DFT results

At the r2SCAN meta-GGA level, Fe5B2As (space group I4/mcm) shows an E_hull of 52 meV per atom, a cohesive energy of the solid of 4.98 eV per atom, a N(EF) of 0.43 per eV per atom, a γ_band of 8.00 mJ/(mol K²) and a ρ of 7.55 g cm⁻³.
At the r²SCAN+rVV10 level, Y₃C₂ (space group R3̄m, No. 166) shows an E_hull of 21 meV per atom, a cohesive energy of the solid of 6.12 eV per atom, a N(EF) of 0.27 per eV per atom, a γ_band of 3.20 mJ/(mol K²) and a ρ of 4.55 g cm⁻³.
According to r2SCAN meta-GGA, MnCoNi₄ (space group Pmmm, No. 47) has an E_hull of 87 meV per atom, a cohesive energy of the solid of 4.48 eV per atom, a N(EF) of 0.85 per eV per atom, a γ_band of 12.00 mJ/(mol K²) and a ρ of 8.73 g cm⁻³.
According to r2SCAN meta-GGA, YMgCu₁₀ (space group Pmmm, No. 47) has an E_hull of 31 meV per atom, a cohesive energy of the solid of 3.83 eV per atom, a N(EF) of 0.38 per eV per atom, a γ_band of 10.8 mJ/(mol K²) and a ρ of 7.37 g cm⁻³.
According to r2SCAN meta-GGA, NiInSe₂ (space group Cc, No. 9) has an E_hull of 80 meV per atom, a cohesive energy of the solid of 3.47 eV per atom, a N(EF) of 0.16 per eV per atom, a γ_band of 1.56 mJ/(mol K²) and a ρ of 5.73 g cm⁻³.
According to r2SCAN meta-GGA, NbFeIrGa (space group F4̄3m, No. 216) has an E_hull of 72 meV per atom, a cohesive energy of the solid of 5.67 eV per atom, a N(EF) of 0.32 per eV per atom, a γ_band of 3.00 mJ/(mol K²), a ρ of 11.79 g cm⁻³ and an E_form (SOC) of -0.401 eV per atom.
At the r²SCAN+rVV10 level, Ba₂AuTe₃ (space group Cmcm, No. 63) shows an E_hull of 111 meV per atom, a cohesive energy of the solid of 3.96 eV per atom, a N(EF) of 0.43 per eV per atom, a γ_band of 6.12 mJ/(mol K²), a ρ of 6.54 g cm⁻³ and an E_form (SOC) of -1.328 eV per atom.
At the r2SCAN meta-GGA level, SrRuO₃ (monostrontium ruthenate) (space group P6₃/mmc, No. 194) shows an E_hull of 44 meV per atom, a cohesive energy of the solid of 5.33 eV per atom, a N(EF) of 0.27 per eV per atom, a γ_band of 3.15 mJ/(mol K²) and a ρ of 6.22 g cm⁻³. In the lab, SrRuO3 (Pnma) shows a Sommerfeld coefficient of 33 mJ/(mol K²). In the lab, SrRuO3 (orthorhombic, Pnma) shows a density of 6.484 g/cm³.
At the r²SCAN+rVV10 level, NiBi₃ (space group P2₁/m, No. 11) shows an E_hull of 74 meV per atom, a cohesive energy of the solid of 3.07 eV per atom, a N(EF) of 0.44 per eV per atom, a γ_band of 4.12 mJ/(mol K²), a ρ of 10.89 g cm⁻³ and an E_form (SOC) of 0.102 eV per atom. Experiment gives NiBi3 (Pnma) a density of 10.9 g/cm³ (single crystal, X-ray density, X-ray diffraction). Experiment gives NiBi3 (Pnma) a Sommerfeld coefficient of 11.08 mJ/(mol K²) (from the low-temperature heat capacity, on a polycrystal) and a formation enthalpy of -8.001 kJ/mol (298.15 K, solution calorimetry in liquid Bi).
According to r2SCAN meta-GGA, V₅Ga₅Al₂ (space group C2/m, No. 12) has an E_hull of 103 meV per atom, a cohesive energy of the solid of 3.93 eV per atom, a N(EF) of 0.38 per eV per atom, a γ_band of 10.8 mJ/(mol K²) and a ρ of 6.22 g cm⁻³.
At the r2SCAN meta-GGA level, MgHf₃ (space group I4/mmm, No. 139) shows an E_hull of 102 meV per atom, a cohesive energy of the solid of 5.10 eV per atom, a N(EF) of 0.57 per eV per atom, a γ_band of 5.36 mJ/(mol K²), a ρ of 10.74 g cm⁻³ and an E_form (SOC) of 0.099 eV per atom.
At the r2SCAN meta-GGA level, TmPt₂Si (space group Pnma, No. 62) (remark: 4f levels left out) shows an E_hull of 0.0 meV per atom, a N(EF) of 0.34 per eV per atom, a γ_band of 3.24 mJ/(mol K²), a ρ of 14.36 g cm⁻³ and an E_form (SOC) of -1.249 eV per atom.
According to r2SCAN meta-GGA, ZrAuIn (space group P6₃mc, No. 186) has an E_hull of 74 meV per atom, a cohesive energy of the solid of 4.38 eV per atom, a N(EF) of 0.27 per eV per atom, a γ_band of 1.92 mJ/(mol K²), a ρ of 10.58 g cm⁻³ and an E_form (SOC) of -0.573 eV per atom.
At the r2SCAN meta-GGA level, ScCoRuSi (space group F4̄3m, No. 216) shows an E_hull of 99 meV per atom, a cohesive energy of the solid of 5.56 eV per atom, a N(EF) of 0.06 per eV per atom, a γ_band of 0.56 mJ/(mol K²) and a ρ of 7.37 g cm⁻³.
At the r2SCAN meta-GGA level, Sr₂YAu₂ (space group P4/mbm, No. 127) shows an E_hull of 98 meV per atom, a cohesive energy of the solid of 3.55 eV per atom, a N(EF) of 0.65 per eV per atom, a γ_band of 7.70 mJ/(mol K²), a ρ of 7.34 g cm⁻³ and an E_form (SOC) of -0.650 eV per atom.
According to r2SCAN meta-GGA, Pt6ZnGa8 (space group R-3) has an E_hull of 7 meV per atom, a cohesive energy of the solid of 4.53 eV per atom, a N(EF) of 0.22 per eV per atom, a γ_band of 7.7 mJ/(mol K²), a ρ of 12.2 g cm⁻³ and an E_form (SOC) of -0.619 eV per atom.
According to r2SCAN meta-GGA, Ti6Ru5Ga (space group Immm) has an E_hull of 49 meV per atom, a cohesive energy of the solid of 5.94 eV per atom, a N(EF) of 0.30 per eV per atom, a γ_band of 8.4 mJ/(mol K²) and a ρ of 8.17 g cm⁻³.
At the r2SCAN meta-GGA level, PrB₂C₂ (space group P4/mbm, No. 127) shows an E_hull of 0.0 meV per atom, a N(EF) of 0.19 per eV per atom, a γ_band of 2.25 mJ/(mol K²) and a ρ of 5.47 g cm⁻³.
At the r2SCAN meta-GGA level, Fe₂Rh₉Cu (space group P4/mmm, No. 123) shows an E_hull of 44 meV per atom, a cohesive energy of the solid of 5.23 eV per atom, a N(EF) of 0.94 per eV per atom, a γ_band of 26.5 mJ/(mol K²) and a ρ of 11.34 g cm⁻³.
According to r2SCAN meta-GGA, TiNb₂Ir₅ (space group Pbam, No. 55) has an E_hull of 59 meV per atom, a cohesive energy of the solid of 7.33 eV per atom, a N(EF) of 0.54 per eV per atom, a γ_band of 10.24 mJ/(mol K²), a ρ of 16.31 g cm⁻³ and an E_form (SOC) of -0.674 eV per atom.
According to r2SCAN meta-GGA, Nd₇Pt₃ (space group P6₃mc, No. 186) (remark: 4f levels left out) has an E_hull of 0.0 meV per atom, a N(EF) of 1.09 per eV per atom, a γ_band of 25.7 mJ/(mol K²), a ρ of 9.14 g cm⁻³ and an E_form (SOC) of -0.808 eV per atom.
According to r2SCAN meta-GGA, TiMnNiGa (space group F4̄3m, No. 216) has an E_hull of 131 meV per atom, a cohesive energy of the solid of 4.16 eV per atom, a N(EF) of 1.06 per eV per atom, a γ_band of 10.04 mJ/(mol K²) and a ρ of 7.23 g cm⁻³.
According to r²SCAN+rVV10, TlMo₃Te₃ (space group P6₃/m, No. 176) has an E_hull of 0.0 meV per atom, a cohesive energy of the solid of 4.32 eV per atom, a N(EF) of 0.06 per eV per atom, a γ_band of 0.98 mJ/(mol K²), a ρ of 8.04 g cm⁻³ and an E_form (SOC) of -0.312 eV per atom.
According to r2SCAN meta-GGA, Ba₃In₂Sn₂ (space group C2/m, No. 12) has an E_hull of 69 meV per atom, a cohesive energy of the solid of 3.19 eV per atom, a N(EF) of 0.53 per eV per atom, a γ_band of 8.68 mJ/(mol K²), a ρ of 5.42 g cm⁻³ and an E_form (SOC) of -0.700 eV per atom.